DFT results

ZnGe2O5 [Pmma, orthorhombic] | DFT-HSE06 | E_form: -1.63 eV atom⁻¹
Ba3Pd4Sb4 [Pmmm, orthorhombic] | r2SCAN+rVV10 | E_form: -0.94 eV atom⁻¹
Cs2Pd2ThTe4 [C2/m, monoclinic] | r2SCAN+rVV10 | E_form: -1.05 eV atom⁻¹
Ba5Bi2OS [P4/mmm] | SevenNet-0+D3(BJ) (machine-learned potential) | E_form: -1.61 eV atom⁻¹
TaPd9Zn2 [P4/mmm, tetragonal] | DFT-r2SCAN | E_form: -0.42 eV atom⁻¹
BaAu3Ga [I4mm, tetragonal] | AM05 (remark: doubtful: it includes the strain energy of another functional's geometry) | E_form: -0.48 eV atom⁻¹
La5YO6Te3 [Imm2] | r2SCAN+rVV10 | E_form: -3.33 eV atom⁻¹
Na2Zn3(SeO3)4 [C2/c] | PBE+D3 | E_form: -1.22 eV atom⁻¹
Ag2MnGeS4 [I-42m, tetragonal] | DFT-r2SCAN | E_form: -0.50 eV atom⁻¹
B3 aluminum monophosphide | r2SCAN+rVV10 | E_form: -0.73 eV atom⁻¹ [experimental value: formation enthalpy -166.5 kJ/mol (single crystal, 298 K)]
Cu2Cr3SnS8 [R-3m, rhombohedral] | DFT-r2SCAN | E_form: -0.80 eV atom⁻¹
YMn2Ga2C [P4/mmm] | SCAN+rVV10 (remark: doubtful: it includes the strain energy of another functional's geometry) | E_form: -0.45 eV atom⁻¹
rhombohedral potassium metaniobate [R3m, rhombohedral] | r2SCAN+rVV10 | E_form: -2.85 eV atom⁻¹ [experimental value: KNbO3 (orthorhombic perovskite, Amm2): formation enthalpy -1336 kJ/mol (powder, 298 K, oxide melt solution calorimetry with thermochemical cycle)]
BaMgPF [P4/nmm, tetragonal] | DFT-r2SCAN | E_form: -2.31 eV atom⁻¹
Mg2In2O5 [P6_3/mmc, hexagonal] | WC (remark: doubtful: it includes the strain energy of another functional's geometry) | E_form: -2.03 eV atom⁻¹
TlCuSe4 [P212121] | r2SCAN+rVV10 | E_form: -0.16 eV atom⁻¹
RbBaCuCl4 [P2_1/m, monoclinic] | r2SCAN+rVV10 | E_form: -2.12 eV atom⁻¹
Tl2Ga2SeTe3 [Fmm2, orthorhombic] | DFT-PBEsol | E_form: -0.37 eV atom⁻¹
TlAlSe2 [I4/mcm, tetragonal] | r2SCAN+rVV10 | E_form: -0.88 eV atom⁻¹
Bi4SnTe4 [C2/m, monoclinic] | DFT (LDA) (remark: doubtful: it includes the strain energy of another functional's geometry) | E_form: -0.10 eV atom⁻¹
LiAm2Br6 [C2/m, monoclinic] | r2SCAN+rVV10 | E_form: -1.89 eV atom⁻¹
Cd3SnS3Te [Amm2] | SCAN (remark: doubtful: it includes the strain energy of another functional's geometry) | E_form: -0.47 eV atom⁻¹
Pt2GaSi [P2_1/m, monoclinic] | r2SCAN-L (remark: doubtful: it includes the strain energy of another functional's geometry) | E_form: -0.64 eV atom⁻¹
Sc2S3 [C2/c] | r2SCAN+rVV10 | E_form: -2.19 eV atom⁻¹ [experimental value: Sc2S3 (Fddd): formation enthalpy -1171.5 kJ/mol (298 K)]
NaYZn2S4 [P-3m1, trigonal] | r2SCAN+rVV10 | E_form: -1.50 eV atom⁻¹
ZrTiAs2Se2 [C2/m, monoclinic] | PET-OMAD-S (machine-learned potential) | E_form: -1.02 eV atom⁻¹
SrZr3CS5 [P-1] | DFT-r2SCAN | E_form: -1.76 eV atom⁻¹
NbFeIr2 [P4/mmm, tetragonal] | DFT (LDA) | E_form: -0.47 eV atom⁻¹
C17H16Br2N2 [P2_1, monoclinic] | r2SCAN+rVV10 | E_form: -0.01 eV atom⁻¹
La3ScAs4 [C2/m, monoclinic] | r2SCAN+rVV10 | E_form: -1.72 eV atom⁻¹
Y5Zn2Sb [I4/mcm, tetragonal] | DFT-r2SCAN | E_form: -0.58 eV atom⁻¹
Li2PtH6 [Fm-3m] | DFT-r2SCAN | E_form: -0.42 eV atom⁻¹